Crystal	Symmetry	Case	Method	Remark	Calculated Eg [eV]	measured
Eu3UO7	P-1	-	HSE06 hybrid DFT	-	0.09	-
Pb3Se2Te	P2/m	-	DFT-LDA	-	0.19	-
Y6Ru4AgAu	I4/mmm	-	WC	-	0.00	-
Pb3GeO8	P2	-4.5% biaxial strain in the (001) plane, other dimensions held	optPBE-vdW	doubtful: the gap is so narrow that the bands may be crossed or inverted	0.11	-
Sr4AgAs	P2/m	on the lattice of Ba4AgAs	HISS	-	0.00	-
C18H18N2	P-1	-	HSE06 hybrid DFT	-	3.44	-
Tl2CaP2O6	R-3m	-	HSE06 hybrid DFT	-	4.68	-
BaMg2MnH8	P4_2/mmc	-	HSE06 hybrid DFT	-	2.23	-
Ga2TeSe	Cm	-	r2SCAN+rVV10	-	0.85	GaTe0.5Se0.5 (alloy, monoclinic, C2/m): band gap = 1.8 eV (nanostructure, photoluminescence)
AsSe2	C2/m	-	HSE06 hybrid DFT	-	1.08	-
Rb4AuBr2Cl	P2/m	-	HSE06 hybrid DFT	-	3.98	-
TiRh2Al3	P4/mmm	+0.75% biaxial strain in the (001) plane	HSE06 hybrid DFT	-	0.00	-
BaWF5	C2/c	-	r2SCAN+U	-	3.29	-
Sb2O2Se	I4/mmm	-	HSE06 hybrid DFT	-	0.59	-
Ag2CuBrCl3	R-3m	-	HSE06 hybrid DFT	-	0.37	-
Nb2Sn3S10	C2/m	-	optB88-vdW	doubtful: the cells may differ in a second way, such as a distortion that only some of them made, so their differences needn't come from the stated change	0.15	-
Br (bromine)	Pbcm	-	HSE06+D3(BJ)	-	2.15	-
TlCrBr3	Pm-3m	-	r2SCAN+U+rVV10	-	0.00	-
VS2H	R3m	-	rev-vdW-DF2	-	0.84	-
WPt2Se4Te2	C2/m	-	rVV10	-	0.00	-
CsNaMoO4·2H2O	P212121	-	HSE06 hybrid DFT	-	6.22	-
LaSe2F	Imma	-	r2SCAN meta-GGA	-	0.00	-
BaGaSiH	P3m1	-	HSE06 hybrid DFT	-	1.00	-
KLaS2 (potassium lanthanum sulfide)	R-3m	(11-20) surface plane, 8.5 Å film	GW (G₀W₀@r2SCAN)	-	4.87	KLaS2 (R-3m): band gap = 3.82 eV (doped, band edge in photoluminescence excitation)
Ti4GaCuZn6	P2/c	2 + 2 superlattice	DFT (PBEsol)	-	0.00	-
GaAs (gallium arsenide)	-	on the r2SCAN structure	HSE06 hybrid DFT	-	1.33	band gap = 1.35 eV (ZnS type, 298 K)
Sc2SbSe	R-3m	-	DFT (PBEsol)	-	0.00	-
L12 Cu3Ag	-	-	r2SCAN+SOC	-	0.00	-
Cs2Bi2O5	P1	-2.25% uniaxial strain along [100]	BEEF-vdW	-	1.56	-
RbNaCdSe2	P3m1	-	HSE06 hybrid DFT	-	1.64	-
HfBr2Cl6	C2/c	-	HSE06 hybrid DFT	-	3.51	-
Li2ZrCl6 (lithium zirconium chloride)	R-3	-	HSE06 hybrid DFT	-	4.83	-